At the r²SCAN level, La2SiO4Se(100) surface (#57) (terminated by Se over La) shows a surface energy per unit area of 0.70 J m-2.
At the r²SCAN level, ZrCuZn11 (C2/m) shows a real permittivity ε′ at 633 nm of -0.01 and an Im(ε) at 633 nm of 23.
According to HSE06+SOC, the Al0.0625Ga0.9375N/Al0.375Ga0.625N interface, strained to GaN (0001) (remark: this method failed a lab check: barrier for holes) has a barrier height for holes going from Al0.0625Ga0.9375N to Al0.375Ga0.625N of 0.191 eV.
According to r²SCAN, type-I clathrate Si has a wavenumber of the most intense infrared band of 381 cm⁻¹, an integrated molar absorption coefficient of the strongest IR band of 0.67 km/mol, a total intensity of the IR-active modes of 2.13 km/mol and an ω_LO,max of 469 cm⁻¹. As measured, Si (diamond, Fd-3m) has a zone-centre LO phonon of 520 cm⁻¹ (degenerate with TO, Raman).
At the r²SCAN+rVV10 level, CsTlHg2Se4 (#23) shows a m_e* along a of 0.21 m₀, an electron effective mass along the b axis of 0.42 m₀ and an electron effective mass along c of 0.53 m₀.
According to r²SCAN+rVV10, BaCu2Te2 (#139) has an EFG V_zz (Ba) of -1.11 ×10²¹ V/m², an EFG asymmetry parameter η at the Ba site of 0.00, an abs(C_Q) for Ba of 6.32 MHz, a highest nuclear quadrupole resonance frequency of barium of 3.16 MHz, an EFG V_zz (Cu) of -0.08 ×10²¹ V/m² and an EFG asymmetry parameter η at the Cu site of 0.00.
At the r²SCAN+SOC level, Cu3AsSe3S (#8) (remark: The undoped crystal's own electrons and holes change the coefficient by 10 μV/K or more up to 10²¹ per cm³ at 300 K, up to 10²¹ at 600 K and up to 10²¹ at 900 K, and the second set's often at heavier doping and lower temperature too. Those values hang on the overlap, and on giving electrons and holes the same relaxation time. r2SCAN can close a real gap. HSE06 gives these bands no gap) shows an intrinsic electrical conductivity divided by the relaxation time at 300 K of 48 ×10¹⁸ per Ω m s, an intrinsic electrical conductivity divided by the relaxation time at 600 K of 51 ×10¹⁸ per Ω m s and an intrinsic electrical conductivity divided by the relaxation time at 900 K of 57 ×10¹⁸ per Ω m s.
At the r²SCAN level, Fe4Co (C2/m) shows a magnetic moment at the Co site of 1.99 μB.
At the r²SCAN level, crystalline HfNbC2 on a-Al2O3, interfacial oxygen 4.5 nm⁻² (remark: a learned potential made the glass) shows a work function Φ of the detached electrode of 4.790 eV.
According to r²SCAN, Zr2MnGa2 (#127) has a calculated energy band gap of 0.00 eV.
According to r²SCAN+rVV10, Rb2TlGeBr5 (Cmc21) has a mean atoms-in-molecules (AIM) basin volume for Rb of 28.6 Å³, a mean atoms-in-molecules (AIM) basin volume for Tl of 33.6 Å³, a mean atoms-in-molecules (AIM) basin volume for Ge of 19.4 Å³ and a mean atoms-in-molecules (AIM) basin volume for Br of 38.9 Å³.
At the r²SCAN with HSE06 band edges level, nitrogen replacing oxygen (NO) in ordered Ba0.25Sr0.75O (#65) (Wyckoff 4i, x = 0, y = 0.26, z = 0, growth conditions giving the defect its lowest formation energy) shows a formation energy in the 0 charge state with the Fermi level at the valence band maximum of 1.16 eV and a formation energy in the -1 charge state with the Fermi level at the valence band maximum of 3.53 eV.
According to PBEsol, L21 Ni2ZrIn has a modulus of rigidity of 59 GPa and a Young modulus of 157 GPa.
According to r²SCAN+U, AgCu3Mn4O12 (#204) has an EFG V_zz (Ag) of 0.00 ×10²¹ V/m², an EFG V_zz (Cu) of -9.50 ×10²¹ V/m², an EFG asymmetry parameter η at the Cu site of 0.12, an abs(C_Q) for Cu of 50.5 MHz, a highest nuclear quadrupole resonance frequency of copper of 25.3 MHz and an EFG V_zz (Mn) of -0.21 ×10²¹ V/m².
At the r²SCAN level, Hf2IrCu (#123) shows an unscreened intraband plasma energy of 4.25 eV, a smallest eigenvalue of the unscreened plasma frequency tensor of 3.98 eV, a position of the lowest plasmon resonance of 15.77 eV, a plasmonic quality factor −ε_1/ε_2 at 633 nm of 0.07, a fraction of incident sunlight absorbed by an opaque specimen of 44 % and a luminous transmittance of a 10 nm thick film of 28 %.
At the HSE06 level, CsKAgSb (#11) (-3.6% isotropic strain within the (001) plane) (remark: without LO-TO splitting) shows a top zone-centre optical mode of 190 cm⁻¹.
According to r²SCAN, Li2HfTeO6 (R3) has a r²SCAN energy gap without spin-orbit interaction of 3.96 eV. As measured, it has a band gap of 3.98 eV (powder).
According to r²SCAN, BaCu (#166) has a calculated energy band gap of 0.00 eV.
At the r²SCAN level, Ag6AuSb (P4/mmm) shows a CIE 1976 lightness of 88, an a* of -1, a b* coordinate in CIELAB colour space of 13 and a C* of 13.
At the PET-MAD-S 1.6 (machine-learned potential) level, BaLaCuS2Se (#63) (remark: without LO-TO splitting) shows a top zone-centre optical mode of 272 cm⁻¹.
At the PBEsol level, ZrNbMo (Imma) shows a ΔH_f of -0.07 eV per atom.
According to r²SCAN+U, ZnMn2F6 (Pnnm) has an antiferromagnetic-to-paramagnetic transition temperature of 16 K, a mean-field ordering temperature of 38 K and a Weiss constant θ of -36 K.
According to r²SCAN, gamma-TiH (#131) has a vibrational contribution to the free energy at 50 K of 143 meV atom⁻¹, a vibrational contribution to the free energy at 100 K of 142 meV atom⁻¹, a vibrational contribution to the free energy at 200 K of 135 meV atom⁻¹, a vibrational contribution to the free energy at 298 K of 123 meV atom⁻¹, a vibrational contribution to the free energy at 600 K of 61 meV atom⁻¹ and a vibrational contribution to the free energy at 1000 K of -63 meV atom⁻¹.
At the SevenNet-l3i5 (machine-learned potential) level, TiCu2 (#63) shows a cell volume per atom of 13.3 A^3/atom.
At the r²SCAN+rVV10 level, Rb4ScPa3Te8 (R-3m) shows a calculated energy band gap of 0.10 eV.
At the r²SCAN level, Cu2AlSeS2 (Cc) shows a ρλ product along the least favorable axis of 32.8 ×10⁻¹⁶ Ω m².
According to DD-r²SCANH, ZnSnF6 (R-3) has a calculated energy band gap of 9.67 eV.
At the r²SCAN+U level, a neutral niobium vacancy (VNb) in Ba2NbWO6 (#225) (Nb-rich growth conditions) shows a net moment change of 1 μB.
At the PBEsol level, ordered Sn0.75Si0.25 (#51) shows a lowest optical phonon frequency at Γ (imaginary shown as negative) of 33.86 cm⁻¹.
According to PBEsol, BaPtF6 (#166) (remark: doubtful) has a m_e* of 1.55 m₀.
According to HSE06, Ag2In (Cmcm) (+0.75% biaxial strain in the (001) plane) has a DOS near E_F (about ±0.2 eV) of 0.243 states/eV per atom, a strain energy of 0.726 meV atom⁻¹ and an average of the two in-plane principal stresses (tension taken as positive) of 0.829 GPa.
At the r²SCAN with HSE06 band edges level, Al on Ti's site in SrMg3TiN4 (I41/a) (remark: further charges may be stable) shows an unpaired-spin count for q = 0 of 1 and an unpaired-spin count for q = -1 of 0.00.